First-principles data

compound	symmetry	case	method	result	expt.
VCrRh6	#225	-	DFT (r2SCAN)	shear modulus μ 156.7 GPa; Young's modulus of elasticity 390 GPa	-
W2ReOs4BeB2	#127	wavelength: 633, thickness: 10	DFT (r2SCAN)	b* 4; chroma in the L*a*b* color space 4; solar absorptance of a flat surface 41 %; daylight transmittance at a film thickness of 10 nm 19 %; width of the hyperbolic energy window 0.00 eV; reflectance difference between polarizations at 633 nm 5 points	-
ordered Ga0.8Al0.2P	-	(100) slab, approximately 9 Å thick, {310} in cubic notation, with indium replacing the outermost gallium	PBE0@PBE	computed minimum direct energy gap 2.706 eV	-
HgHf(BO3)2	#1	-	r2SCANh	computed smallest valence-to-conduction band separation at the same k-point 3.59 eV; density 7.46 g/cm^3; energy above the lowest-energy combination of other phases 125 meV per atom	-
KLiTe	#129	-	WC	cell volume per atom 29.4 Å^3/atom	volume = 30.12 Å³/atom (diffraction)
HoTa3WC5	#160	without spin polarization	DFT-PBE	B_0 282 GPa	-
KCO3	P21/c	-	DFT (r2SCAN)	ΔE_f -1.53 eV per atom	-
S–Sn complex in the 15 µm Si layer doped at 1×10¹⁴ cm⁻³	-	-	VASP (PBE, one k-point)	energy of the first level measured from the valence-band edge 0.358 eV; last defect level's depth below E_c 0.454 eV; log10 of the dark current density -16.2 A/cm²	-
ordered In0.25Ga0.75As0.5Sb0.5	#6	point defect V_As^× (next to 3 Ga and 1 In), vs. pure elements, 32 atoms/cell	DFT-PBE	formation energy 1.69 eV	-
hexagonal ReB2	-	-	time-dependent LDA	energy of the dominant peak in the electron energy-loss spectrum from time-dependent DFT 27.7 eV	-
Na6Li4Cr5F24	#88	-	r2SCAN+U	ΔE_f -3.06 eV per atom	-
CaSnO3	#62	-	DFT (r2SCAN)	computed smallest valence-to-conduction band separation at the same k-point 3.37 eV	-